Calculated properties

Compound; Space group; Case; Theory; Remark; Result; measured
Al4AgCaGe2; R-3m; -; r2SCAN meta-GGA; -; density of states within about 0.2 eV of the Fermi energy 0.162 states/eV per atom; -
CdAlAsSe; R3m; In on Cd's site, in the growth that favours it most; r²SCAN+rVV10 with HSE06 band edges; -; defect formation energy at mid-gap 0.07 eV; -
Ag3HS2; R-3m; -; r²SCAN shifted to the HSE06 gap; -; "computed absorption onset relative to the band gap 0.65 eV; lowest photon energy with direct absorption coefficient α_dir ≥ 10 μm⁻¹ 3.30 eV; direct contribution to the absorption coefficient at 589 nm 0.00 per μm; limiting efficiency of a 0.5-micrometre-thick solar cell based on the direct absorption spectrum 3.4 %"; -
Na3HPo; Pm-3m; -; r2SCAN meta-GGA; -; electron band mass 0.26 m_e; -
Ni4Sc3Ge4(013) slab; Immm; non-spin-polarized; r²SCAN+rVV10; -; work function Φ 3.3 eV; -
Sn2Cu2Ca; C2/m; -; r²SCAN+rVV10; -; average volume per atom 21 Å³ per atom; -
SbN9; R-3; -; MS1; -; "strong-absorption onset (α = 10 μm⁻¹) 4.001 eV; reflectance R at λ = 589 nm 14.51 %; refractive index at a wavelength of 589 nm 2.230; absorption index k at 589 nm 0.000; refractive index at a wavelength of 193 nm 1.648; absorption index k at 193 nm 2.034"; -
Hf2FeRu; P4/mmm; -; r2SCAN meta-GGA; -; "slope of ln(magnetic moment) vs. ln(volume) 3.52; bulk modulus under hydrostatic loading 180 GPa"; -
Cd4Al6O12S; I-43m; holes; r²SCAN with spin–orbit coupling; The holes are so heavy that they may hop rather than move in bands, which the calculation assumes; "thermoelectric power at room temperature and a carrier density of 1e+18 cm⁻³ 864 μV K⁻¹; thermoelectric power at room temperature and a carrier density of 1e+19 cm⁻³ 666 μV K⁻¹; thermoelectric power at room temperature and a carrier density of 1e+20 cm⁻³ 468 μV K⁻¹; thermoelectric power at room temperature and a carrier density of 1e+21 cm⁻³ 270 μV K⁻¹"; -
Rh2O3(III)-type In2O3; -; -; r2SCAN meta-GGA; -; computed energy gap 1.7 eV; In2O3 (Ia-3): band gap 2.7 eV (300 K, indirect)
CrYSe3; Pnma; -; r²SCAN shifted to the HSE06 gap; -; "computed absorption onset relative to the band gap 0.51 eV; lowest photon energy with direct absorption coefficient α_dir ≥ 10 μm⁻¹ 1.72 eV; direct contribution to the absorption coefficient at 589 nm 22 per μm; limiting efficiency of a 0.5-micrometre-thick solar cell based on the direct absorption spectrum 18.4 %"; -
Sn3Au; I4/mmm; -; r2SCAN meta-GGA; -; "optical dielectric constant (real part, 633 nm) -38; imaginary part of the dielectric function at 633 nm 31"; -
ordered Cs1.5Rb0.5S; P-4m2; at 0.5 GPa; LAK; -; average volume per atom 43 Å³ per atom; -
monoclinic WMgO4(010) slab; -; -; r2SCAN meta-GGA; -; surface formation energy 0.7 J m⁻²; -
VMo4Si3; I4/mcm; (101) surface, 10.7 Å film; r2SCAN meta-GGA; -; surface formation energy 2.5 J m⁻²; -
In3Ag8Sr; R3m; -; r2SCAN meta-GGA; -; theoretical density 8.60 g/cm³; -
Pb0.111Mg0.889Se; Fm-3m; random solid solution; HSE06 hybrid DFT; -; computed energy gap 2.4 eV; -
Cu2Ca2Si3; Cmcm; -; a learned potential, harmonic, on a structure that the potential relaxed and DFT didn't; -; "lowest zone-center optical phonon frequency (MLIP, imaginary shown as negative) 55 cm^-1; highest Γ-point phonon frequency without LO-TO splitting (machine-learning potential) 476 cm^-1; MLIP-predicted frequency of the softest cell-doubling mode (negative for an unstable mode) 39 cm^-1; wavenumber of the largest imaginary mode from a machine-learned force field (written as negative, 0 if absent) 0 cm^-1; phonon ω_max (MLIP) 484 cm^-1; average vibrational frequency calculated with a machine-learned force field 206 cm^-1"; -
IrZr4Si; P4/mcc; -; r2SCAN meta-GGA; -; "dip position in the reflection spectrum 450 nm; R_min at the reflectivity dip 43 %"; -
KFr3H4; Cmmm; -; r²SCAN+rVV10; -; "number of electrons in occupied 3p states per K atom 6.0; mean energy of the filled potassium 3p states measured from the valence band edge -13.84 eV; number of electrons in occupied 1s states per H atom 1.6; mean energy of the filled hydrogen 1s states measured from the valence band edge -0.84 eV"; -
CoPt2Pd2; I4/mmm; (110) surface, 5.7 Å film; DFT (PBEsol); -; work function Φ 5.3 eV; -
Ga2Pt2Y; P4/nmm; -; r2SCAN meta-GGA; -; "stiffness matrix element C11 155 GPa; stiffness matrix element C12 144 GPa; stiffness matrix element C13 126 GPa; stiffness matrix element C33 193 GPa; stiffness matrix element C44 48.8 GPa; stiffness matrix element C66 51.9 GPa"; -
Cd2MgPI3; Pm; -; ensemble Monte Carlo (on r²SCAN's valleys corrected by HSE06); -; "(v_peak − v_d(2E_peak))/v_peak for electrons 30 %; peak drift velocity v_p of electrons 1.16 10⁷ cm/s; field E at which electron v_d reaches 90% of v_max 43 kV/cm; electron mobility parallel to the electric field (Monte Carlo) 270 cm2/V·s; threshold field E_th for peak electron velocity 58 kV/cm; average energy per electron in an electric field of 100 kV/cm 0.583 eV"; -
IrMn5Ta6; Immm; -; r2SCAN meta-GGA; -; "DOS at the Fermi level (SOC included) 0.36 per eV per atom; atomization energy per atom with SOC 5.83 eV/atom"; -
SiS2; P21/c; Cl replacing S, 4e site (0.25, 0.14, 0.49); DD-RSH-CAM; further charges may be stable; "trap level E_t − E_v (+/-) 3.10 eV; trap depth E_c − E_t (+/-) 1.85 eV"; -
Sr2Pd4ZnAs3; P-4m2; -; r2SCAN meta-GGA; -; "absolute value of the nuclear quadrupole coupling constant of zinc 7.40 MHz; highest ν_NQR(Zn) 2.22 MHz"; -
tetragonal scheelite VBiO4; -; -; r²SCAN+rVV10; -; computed energy gap 2.4 eV; -
Ga2S3; Imm2; -; r2SCAN meta-GGA; -; "G 24.6 GPa; elastic modulus 60.4 GPa; transverse contraction ratio 0.23; theoretical density 3.56 g/cm³; bulk modulus under hydrostatic loading 35.5 GPa; universal anisotropy index A^U 1.4"; "Ga2S3 (Cc): bulk modulus 47 GPa (powder, high-pressure X-ray diffraction); Ga2S3 (monoclinic, Cc): density 3.7 g/cm³ (298 K)"
ThNBr; P4/nmm; Br self-interstitial; r²SCAN+rVV10 with HSE06 band edges; -; "trap level E_t − E_v (+/0) 0.53 eV; trap depth E_c − E_t (+/0) 3.10 eV; trap level E_t − E_v (0/-) 0.69 eV; trap depth E_c − E_t (0/-) 2.94 eV"; -
MoVF6; R-3; -; r²SCAN+U and HSE06; -; maximum polar LO phonon wavenumber 658 cm^-1; -
RbNaPbF6; P312; -; r²SCAN with spin–orbit coupling; -; "hole-band spin splitting 7 meV; conduction-band spin splitting 0.00 meV"; -
Pd8Ge2Se; C2/m; -; r2SCAN meta-GGA; -; product of resistivity and electron mean free path along the least favourable axis 25.8 ×10⁻¹⁶ Ω m²; -